We ran HSE06 on NaFeP<sub>2</sub>O<sub>8</sub> (P-1) and found that its calculated energy band gap is 3.99 eV. We ran HISS+SOC on Cd<sub>3</sub>Mg<sub>2</sub>Se<sub>4</sub>Te (R3m) and found that its mean atomic volume is 28.8 Å^3/atom. When Tl<sub>2</sub>Mn<sub>3</sub>Te<sub>6</sub> (thallium manganese telluride) (C2/m) is calculated with r2SCAN+rVV10, the minimum manganese–tellurium bond distance d<sub>min</sub> is 2.76 Å and the minimum thallium–tellurium bond distance d<sub>min</sub> is 3.28 Å. We ran r2SCAN+D3(BJ)-ATM on the Sb<sub>Zn</sub> defect in wurtzstannite Cu<sub>2</sub>ZnSiSe<sub>4</sub> (1 in 4) and found that its M<sub>tot</sub> per cell is 1 μB and its largest atomic spin magnetic moment is 0.334 μB. When the largely disordered Au<sub>3</sub>Zr/a-ZrO<sub>2</sub> interface, interfacial oxygen 2 nm⁻² is calculated with r2SCAN (remark: a learned potential made the glass), the work function Φ of the detached electrode is 4.422 eV and the rigid work of separation is 3.361 J/m2. When Pd8Ga2Te (P4/mmm) is calculated with r2SCAN, the modulus of rigidity is 55 GPa and the modulus of elasticity is 149 GPa. We ran r2SCAN on TaMoN (P4/nmm) and found that its Fermi-level density of states g(E<sub>F</sub>) in the presence of SOC is 0.23 per eV per atom. We ran PBEsol on the Sc-Zr-Ag compound Sc<sub>5</sub>ZrAg<sub>4</sub> (P4/mmm) and found that its near-Fermi-level density of states (DOS, window half-width ≈ 0.4 eV) is 1.077 states/eV per atom. When CsH(110) (Fm-3m) contacted by ZrMo<sub>2</sub>(110) (Fd-3m) is calculated with r2SCAN+rVV10 with HSE06 band edges (remark: this method failed a lab check: a barrier's change between two metals on one substrate), the electron injection barrier is 0.46 eV and the hole injection barrier is 2.76 eV. We ran r2SCAN on La<sub>2</sub>MoN<sub>4</sub> (lanthanum molybdenum nitride) (P2<sub>1</sub>/c) and found that its energy above hull (E<sub>hull</sub>) is 0.0 meV/atom, its energy of cohesion is 6.03 eV/atom and its density is 6.34 g/cm³. We ran PBEsol on Co<sub>2</sub>Si (cobalt silicide) (Fm-3m) and found that its mean atomic volume is 11.8 Å^3/atom. In the lab, Co2Si (Pnma) shows a volume of 10.89 Å³/atom (diffraction). When Y<sub>4</sub>AuSe<sub>2</sub>S (P2/m) is calculated with r2SCAN, the occupation n_4d per Y atom is 2.1, the occupied Y 4d band center relative to the Fermi level is -3.09 eV, the occupation n_5d per Au atom is 9.5, the occupied Au 5d band center relative to the Fermi level is -5.40 eV, the occupation n_4p per Se atom is 4.6 and the occupied Se 4p band center relative to the Fermi level is -4.69 eV. When Ag<sub>24</sub>As<sub>24</sub>Se<sub>52</sub> glass (at.%) is calculated with r2SCAN+rVV10 (remark: a learned potential made the glass), the density is 5.683 g/cm³, the modulus of elasticity is 26.007 GPa, the mean coordination number (MCN) is 3.620, the bond length averaged over all bonds is 2.606 Å and the E<sub>form</sub> is -0.044 eV/atom. We ran r2SCAN+rVV10 with HSE06 band edges on GeF<sub>2</sub>(100) (P2<sub>1</sub>2<sub>1</sub>2<sub>1</sub>) contacted by NiGe(101) (Pnma) (remark: this method failed a lab check: a barrier's change between two metals on one substrate) and found that its electron injection barrier is 2.90 eV and its hole injection barrier is 2.24 eV. When BaCaF4 (P4/mmm) is calculated with r2SCAN, the modulus of rigidity is 30.5 GPa, the modulus of elasticity is 80.2 GPa, the Poisson ratio is 0.31, the density is 4.25 g/cm³, the bulk modulus under hydrostatic loading is 70.9 GPa and the universal anisotropic index is 0.27. We ran r2SCAN on InNbF<sub>5</sub> (indium niobium fluoride) (Imma) and found that its effective mass of holes in the a direction is 5.0 m0 and its m<sub>h</sub>* along c is 11 m0. We ran r2SCAN+rVV10 on Si<sub>0.5</sub>La<sub>0.39</sub>Zr<sub>0.11</sub>O<sub>1.313</sub>N<sub>0.328</sub> glass (remark: a learned potential made the glass; this method failed its lab check; its conductivities tend to be low) and found that its AF thermal conductivity at 600 K is 0.766 W/(m K). When BaBePuN<sub>3</sub> (barium beryllium plutonium nitride) (P2<sub>1</sub>/m) is calculated with r2SCAN, the plasma frequency ω<sub>p</sub> is 1.27 eV, the √⟨v_F²⟩ is 2.63 ×10⁵ m/s, the λ × ρ<sub>0</sub> is 88.5 ×10⁻¹⁶ Ω m², the lowest free-carrier plasma energy is 0.17 eV, the plasma frequency along the direction where it is highest is 1.87 eV and the best-axis ρλ is 45.2 ×10⁻¹⁶ Ω m². We ran r2SCAN on LaRh2GaP (P4/nmm) and found that its Ga quadrupolar coupling magnitude is 12.7 MHz, its highest nuclear quadrupole resonance frequency of gallium is 6.34 MHz, its electric field gradient V<sub>zz</sub> at P is -1.86 ×10²¹ V/m² and its asymmetry parameter of the electric field gradient at P is 0.00. We ran r2SCAN+rVV10 on (HfO<sub>2</sub>)<sub>0.787</sub>(Al<sub>2</sub>O<sub>3</sub>)<sub>0.124</sub>(ZrO<sub>2</sub>)<sub>0.09</sub> glass (remark: a learned potential made the glass; this method failed its lab check; its conductivities tend to be low) and found that its diffuson thermal conductivity (Allen-Feldman) at 300 K is 0.821 W/(m K) and its heat diffusivity at 300 K is 0.325 mm²/s. We ran HSE06 on Cs<sub>5</sub>IO<sub>6</sub> (C2/m) and found that its calculated energy band gap is 3.10 eV. When Mg6SeTe5 (R3) (+3% biaxial strain in the (10-10) plane) is calculated with HSE06, the mean atomic volume is 33.5 Å^3/atom. When hole transport in ZnScRhO<sub>4</sub> (zinc scandium rhodium oxide) (Imma) is calculated with r2SCAN+SOC (remark: The undoped crystal's own electrons and holes change the coefficient by 10 μV/K or more up to 10¹⁸ per cm³ at 900 K, and the second set's often at heavier doping and lower temperature too. Those values hang on the gap, and on giving electrons and holes the same relaxation time. r2SCAN usually makes a gap too narrow. HSE06 gives these bands a gap of 2.66 eV), the Seebeck coefficient α for a doping density of 1e+18/cm³ at 300 K is 598 μV K⁻¹, the Seebeck coefficient α for a doping density of 1e+19/cm³ at 300 K is 401 μV K⁻¹, the Seebeck coefficient α for a doping density of 1e+20/cm³ at 300 K is 214 μV K⁻¹ and the Seebeck coefficient α for a doping density of 1e+21/cm³ at 300 K is 88 μV K⁻¹. When weberite Pb<sub>2</sub>Sb<sub>2</sub>O<sub>7</sub> (Ima2) is calculated with r2SCAN (remark: signs depend on the cell's orientation), the electronic contribution to the electro-optic coefficient r23 is 0.24 pm/V, the electronic contribution to the electro-optic coefficient r33 is -0.15 pm/V, the electronic contribution to the electro-optic coefficient r42 is 0.24 pm/V, the electronic contribution to the electro-optic coefficient r13 is -0.21 pm/V and the electronic contribution to the electro-optic coefficient r51 is -0.21 pm/V.